DFT results

Crystal	Space group	System	Method	Remark	Result	measured
bixbyite In2O3	Ia-3	interstitial F	HSE06 hybrid DFT	further charges may be stable	no-phonon line energy for electron trapping by the defect in charge state 0 1.75 eV; structural relaxation energy after a defect of charge 0 captures an electron 1.58 eV	-
La2PtAl	Amm2	-	r2SCAN meta-GGA	-	elastic tensor component C44 15.1 GPa; elastic tensor component C55 2.0 GPa; elastic tensor component C66 18.0 GPa	-
Sr3In2P4	Pnnm	C on P's site, site 4g at 0.24 0.57 0	r²SCAN+rVV10 with HSE06 band edges	-	number of unpaired electrons in the 0 charge state 1; number of unpaired electrons in the -1 charge state 0.00	-
TiCu2Zn	P4/mmm	-	r2SCAN meta-GGA	-	ρλ along the worst axis 9.80 ×10⁻¹⁶ Ω m²; current spin polarization 0.0 %	-
BaGdF5	C2/c	-	r2SCAN meta-GGA	-	effective hole mass 3° away from the [10−1] direction 7.7 m0; effective hole mass 13° away from the [101] direction 15 m0	-
orthorhombic ordered MgTe0.75S0.25	No. 31	negative charge carriers (e⁻)	r²SCAN+SOC	-	maximum PF/τ at 300 K with a Seebeck coefficient of at least 100 μV/K in magnitude 1.9 ×10¹⁰ W/(m K² s); maximum PF/τ at 600 K with a Seebeck coefficient of at least 100 μV/K in magnitude 5.7 ×10¹⁰ W/(m K² s)	-
amorphous Zr–Si–Al–Hf–O (19 at.% Zr, 9.5 at.% Si, 3.7 at.% Al, 1.7 at.% Hf and 66 at.% O)	-	-	r2SCAN meta-GGA	a learned potential made the glass	low-frequency dielectric constant 13.564	-
amorphous Ta–Ba–O (23.4 at.% Ta, 9.1 at.% Ba and 67.5 at.% O)	-	-	r²SCAN+rVV10	a learned potential made the glass	density 7.15 g/cm3	-
monoclinic lanthanum calcium oxyborate	No. 8	-	r2SCAN meta-GGA	-	average volume per atom 13 Å^3/atom	volume = 13.01 Å³/atom (diffraction)
Ca2Au3In5	Cmc21	-	r2SCAN meta-GGA	-	density of states at the Fermi level 0.40 per eV per atom	-
hexagonal Ga2Mg	No. 194	-	r2SCAN meta-GGA	-	rigidity modulus 16.2 GPa; E 44.7 GPa; Poisson's coefficient ν 0.38; density 4.94 g/cm3; bulk modulus of elasticity 60.3 GPa; elastic anisotropy (universal index) 8.4	-
orthorhombic Al3MnV12	No. 47	-	r²SCAN+SOC	-	spin magnetization μ₀M 0.20 T	-
Ta4GaC3	P63/mmc	-	r2SCAN meta-GGA	-	N(EF) including spin-orbit coupling 0.30 per eV per atom	-
trigonal MgSr2H6	No. 164	+2% axial strain along [11-20] at fixed cross-section	HSE06 hybrid DFT	-	mean distance to the closest neighbouring atom 2.087 Å; min. H–1NN distance 1.942 Å; distance from hydrogen to the furthest atom in its first coordination sphere 1.963 Å	-
tetragonal MgCs2I4	No. 139	-	HSE06 hybrid DFT	-	a-axis length 5.903 Å; length of lattice vector c 18.94 Å; density 4.014 g/cm3; mean distance to the closest neighbouring atom 3.204 Å; shortest nearest-neighbor distance 2.906 Å	-
orthorhombic InBa2SbS5	No. 36	hole carriers	HSE06+SOC	-	900 K Seebeck coefficient when doped to 1e+18 carriers per cubic centimeter 677 uV/K; 900 K Seebeck coefficient when doped to 1e+19 carriers per cubic centimeter 478 uV/K; 900 K Seebeck coefficient when doped to 1e+20 carriers per cubic centimeter 282 uV/K; 900 K Seebeck coefficient when doped to 1e+21 carriers per cubic centimeter 94 uV/K	-